Calculated properties

Ca₃Ag₃Au in R3̄, No. 148 | r2SCAN meta-GGA | interband ε2 (0.5 eV): 81 | interband ε2 (0.75 eV): 56 | interband ε2 (1 eV): 46 | interband ε2 (1.25 eV): 26 | interband ε2 (1.5 eV): 16 | interband ε2 (2 eV): 9.7
ordered Ba₀.₅Sr₀.₅Pt in Amm2, No. 38 | r2SCAN meta-GGA | formation energy: -0.84 eV/atom
Y₂Te₅ in Cmcm, No. 63 | r2SCAN+rVV10 | net magnetic moment: 0.00 μB/atom
La₃InSn₆ in Cmmm, No. 65 | r2SCAN meta-GGA | interband ε2 (0.5 eV): 98 | interband ε2 (0.75 eV): 59 | interband ε2 (1 eV): 37 | interband ε2 (1.25 eV): 28 | interband ε2 (1.5 eV): 23 | interband ε2 (2 eV): 20
SrAl4S7 in Pmn21 | r2SCAN meta-GGA (remark: without LO-TO splitting) | highest zone-center phonon frequency: 552 cm-1
Pb₂GeBr₆ in P3̄1m, No. 162 | DFT-LDA | volume: 31.0 Å³/atom
ordered Hf₀.₅Ti₀.₅CrN in Pm, No. 6 | GGA-PBEsol | density of states within about 0.2 eV of the Fermi level: 0.687 states/eV per atom | spin polarisation near the Fermi level: -10.69 % | largest spin moment on one atom: 0.640 μB
Pb₂FeTaO₆ in Pmm2, No. 25, under uniaxial strain of +2% in the [001] direction | LAK (remark: not the ground state) | largest spin moment on one atom: 4.150 μB; vs measured: unstrained Pb2FeTaO6 (alloy, R3m): ordered moment = 3.08 μB (for Fe, 10 K, neutron powder diffraction)
monoclinic TaS₃ in P2₁/m, No. 11 | r2SCAN+rVV10 | volume: 18.7 Å³/atom; vs measured: volume = 18.55 Å³/atom (293 K, diffraction)
Sc₃Cu₂Ga₇ in R3̄m, No. 166 | r2SCAN meta-GGA | states at the Fermi level per eV per atom of its element (Sc 3d): 0.75 | states at the Fermi level per eV per atom of its element (Cu 3d): 0.055 | states at the Fermi level per eV per atom of its element (Ga 4s): 0.021 | states at the Fermi level per eV per atom of its element (Ga 4p): 0.14
CuMnOSe in P4/nmm, No. 129 | r2SCAN meta-GGA | electrons per atom (filled shells, Se 4p): 5.1 | band centre from the valence band top (filled shells, Se 4p): -3.73 eV
CuC₃N₃H₄Cl in P1̄, No. 2 | r2SCAN+rVV10 | energy above hull: 238 meV/atom | cohesive energy: 4.48 eV/atom | density: 2.33 g/cm³